r2SCAN predicts that 99Ru Mössbauer spectroscopy of Ta2RuSi2 (P4/mbm) has an isomer shift at Ru nuclei with respect to a metallic Ru absorber of -0.25 mm/s, a Ru quadrupole coupling constant of -0.07 mm/s, a Vzz at the Ru nucleus of -0.94 ×10²¹ V/m² and a Ru quadrupolar asymmetry parameter ηQ of 0.00.
r2SCAN+rVV10 gives LiTcO2F4 (P-421m) a volume of 12 Å3/atom.
r2SCAN gives MgSn(AsO4)2 (C2/m) a dE_g/dP of 13.3 meV/GPa, a calculated dE_g/d ln V of -0.93 eV, a calculated direct band gap deformation potential ∂Eg,dir/∂ln V of -1.02 eV and a B of 69.9 GPa.
r2SCAN+rVV10 and r2SCAN predicts that ZrTe5 (Cm) has a highest thickness-shear piezoelectric coupling K² of 17.2 %, a maximum e31,f of 2.42 C/m² and a largest energy harvesting figure of merit e31,f²/ε of 5.7 GPa.
HISS gives a (1 0 0) slab of Hg2ZnS3 (Cmc21) (film thickness 18.1 Å) (remark: doubtful: it includes the strain energy of another functional's geometry) a γ_surf of 0.2 J/m^2.
r2SCAN gives Hf4InAlC2 (P-6m2) a N(EF) including spin-orbit coupling of 0.25 per eV per atom.
r2SCAN+rVV10 gives amorphous As11Te50Se39 (remark: a learned potential made the glass; its conductivities tend to be high) a Cahill minimum lattice thermal conductivity at 300 K of 0.24 W m⁻¹ K⁻¹, a glass-limit thermal conductivity from Cahill's formula for T ≫ ΘD of 0.24 W m⁻¹ K⁻¹, a longitudinal speed of sound of 2.16 km s⁻¹ and a transverse sound velocity vt of 1.15 km s⁻¹.
r2SCAN+rVV10 gives the SrCl2O4 homobilayer an ideal work of separation of 0.309 J/m^2, a tangential interface stiffness (Kt) of 31.8 GPa/nm and a vertical separation Δz from the lower layer's top atom to the upper layer's bottom atom of 1.76 angstrom.
r2SCAN gives Y2NiGa10 (I4/mmm) a plasma frequency of 3.70 eV, an rms electron group velocity at EF of 6.76 ×10⁵ m/s, a figure of merit ρ0λ of 27.7 ×10⁻¹⁶ Ω m², a plasma frequency along the direction where it is lowest of 1.88 eV, a plasma frequency along the direction where it is highest of 4.33 eV and a resistivity × MFP along the best axis of 21.0 ×10⁻¹⁶ Ω m².
PBEsol gives V2Ta2Mo3 (C2/m) (on the lattice of V2W2Mo3) a DOS within ~0.2 eV of EF of 0.762 states/eV per atom.
r2SCAN+rVV10 predicts that Ba2SrPt (Cmmm) has a hull distance of 47 meV atom⁻¹, a cohesive energy of 3.62 eV per atom, a mass density of 4.77 g/cm3 and a spin-orbit-corrected formation energy per atom of -0.458 eV per atom.
r2SCAN predicts that Rb2TlBi2F10 (Pmmm) has a volume of 17 Å3/atom.
r2SCAN with HSE06 band edges predicts that H_{i} in Mg4Sb2O9 (P-3c1) (optimal growth conditions for forming the defect) (remark: further charges may be stable) has a formation energy at the VBM for charge state +1 of -2.03 eV and a formation energy at the VBM for charge state -1 of 6.62 eV.
DD-RSH-CAM gives Te on Br's site in KInBr3 (P-3) (site 6g at 0.09 0.39 0.12) a (+/−) charge transition level above the VBM of 2.49 eV and a (+/−) charge transition level below the CBM of 2.18 eV.
HSE06 + spin-orbit coupling predicts that the interface of Al0.6875Ga0.3125As0.5625Sb0.4375 with InxAl1−xAs (x = 0.0625), strained to InP (001) has a valence band offset of Al0.6875Ga0.3125As0.5625Sb0.4375 with respect to In0.0625Al0.9375As of 0.448 eV, a calculated energy gap of Al0.6875Ga0.3125As0.5625Sb0.4375 of 1.526 eV and a calculated energy gap of In0.0625Al0.9375As of 1.660 eV.
r2SCAN + spin-orbit coupling predicts that p-type conduction in Ba3WO6 (P-1) has a Seebeck coefficient S at T = 600 K and doping concentration 1e+18 cm⁻³ of 772 uV/K, a Seebeck coefficient S at T = 600 K and doping concentration 1e+19 cm⁻³ of 573 uV/K, a Seebeck coefficient S at T = 600 K and doping concentration 1e+20 cm⁻³ of 375 uV/K and a Seebeck coefficient S at T = 600 K and doping concentration 1e+21 cm⁻³ of 175 uV/K.
AMSET without the carriers' screening of phonons (r2SCAN's bands fitted to HSE06's, with spin-orbit coupling) gives Cd4TeSeS2 (I-42m) a relative contribution of polar optical phonons to electron scattering in the pure crystal at 300 K of 95 %, an n-type power factor anisotropy at 300 K (AMSET, best-axis peak over worst-axis value at the same doping) of 1.0, an n-type PF_max at 300 K (AMSET, best axis) of 2.6 μW/(cm K²), an electrical conductivity σ calculated with AMSET for 10¹⁹ cm⁻³ electron doping at 300 K of 293 S/cm and an electron mobility at n = 10¹⁹ cm⁻³ and 300 K (AMSET) of 183 cm²/(V s).
PBEsol+DMFT gives O1-NiO2 (P-3m1) (initial space group P-3m1) a maximum dynamically screened moment of a d shell in the paramagnetic state of 0.033 μB and a largest equal-time local magnetic moment of any d shell of 1.198 μB.
PET-OMat-S (machine-learned potential) gives neutral V_{In} (site 3 of 3) in Ba2In4GeSn3 (P-4m2) (pure-element reservoirs, 30-atom supercell) a defect formation enthalpy ΔHf of 0.3 eV.
r2SCAN gives Ca2Ge7O16 (P-4b2) a hull distance of 2 meV atom⁻¹, a cohesive energy of 5.19 eV per atom and a mass density of 4.66 g/cm3.
r2SCAN predicts that ThOsH6 (R-3m) has a calculated spin-orbit-corrected direct band-gap energy of 2.85 eV.
PBEsol+DMFT gives Au4NiGa (Cmmm) a calculated E_gap of 0.0 eV.
r2SCAN+U predicts that Fe4O4(AsO4)3 (P-43m) has a ⟨V_Bader⟩(Fe) of 6.8 Å³, a ⟨V_Bader⟩(As) of 8.0 Å³ and a ⟨V_Bader⟩(O) of 15.6 Å³.
r2SCAN+U predicts that Ba2PuHfO6 (R-3) has an on-site magnetic moment m_Pu of 3.56 μB.
r2SCAN, with independent particles predicts that Mn3Pd5 (Cmmm) has a film extinction coefficient at 365 nm of 2.99 and a n (film, λ = 365 nm) of 2.05.
DD-PBE0 gives N (P63/mmc) a calculated lowest direct bandgap of 14.68 eV. Measurements on N2 (Pa-3) find an optical gap of 8.5 eV (film, 6 K, VUV absorption).
r2SCAN+rVV10 gives CaAl2Se4 (Cccm) an Al NQCC (absolute value) of 3.36 MHz and a highest NQR transition frequency for Al of 0.980 MHz.
r2SCAN gives LaZnPO (R-3m) (at T = 300 K) a lattice thermal conductivity of 9.0 W m⁻¹ K⁻¹, a lattice thermal conductivity without isotope scattering of 9.2 W m⁻¹ K⁻¹, a κ_lat (grain size 100 nm) of 4.8 W m⁻¹ K⁻¹, a lattice contribution to the thermal diffusivity of 4.5 mm²/s, a CV/V of 2.01 MJ/(m³ K) and a mode-heat-capacity-weighted average anharmonic linewidth as a percentage of frequency of 2.3.
PET-OMat-S (machine-learned potential) predicts that PdGa3 (Cmcm) (remark: without LO-TO splitting) has a highest optical phonon frequency at Γ of 257 cm⁻¹.
r2SCAN gives the Sn_{In}–Zn_{In} center in cubic In2O3 a (+/0) charge transition level above the VBM of 0.18 eV.
r2SCAN+U predicts that RbCr(SO4)2 (P-3) has an effective DOS Nv (T = 300 K) of 1.3e+21 cm^-3, an energy separation to the next valence band of the same spin of 0.16 eV and a magnitude of the VBM offset between spin channels of 0.72 eV.
r2SCAN with HSE06 band edges gives Zr on La's site in LaV3O9 (P21/m) (in the growth that favours it most) a formation energy at the VBM for charge state +1 of -0.77 eV and a formation energy at the VBM for charge state 0 of 1.90 eV.